Computed values

| formula | space group | method | result | experimental value |
|---|---|---|---|---|
| hexagonal FrKPo2 | P-6m2, hexagonal | r2SCAN+rVV10 shifted to the HSE06 gap | refractive index in the long-wavelength limit 2.23; high-frequency dielectric constant 4.99; real part of the complex refractive index at 589 nm 2.39; long-wavelength Δn 0.589; Δn at 589 nm 1.002; optical absorption edge at 1 μm⁻¹ (direct transitions only) 1.06 eV | - |
| amorphous Si77Sr14Mg9 oxynitride with 14% N | - | a learned potential | ρ 2.779 g/cm³; atomic number density 71.555 atoms/nm³; average cation CN 4.458 | - |
| CeCoGeH | P4/nmm | MACE-MPA-0 (machine-learned potential) | mean atomic volume 14.7 Å^3/atom | volume 15.78 Å³/atom (diffraction) |
| tetragonal Pt4NiCu5 | P4/mmm, tetragonal | TM | density of states within about 0.2 eV of the Fermi energy 0.973 states/eV per atom; spin polarisation near the Fermi level -23.45 %; largest atomic spin magnetic moment 0.350 μ_B | - |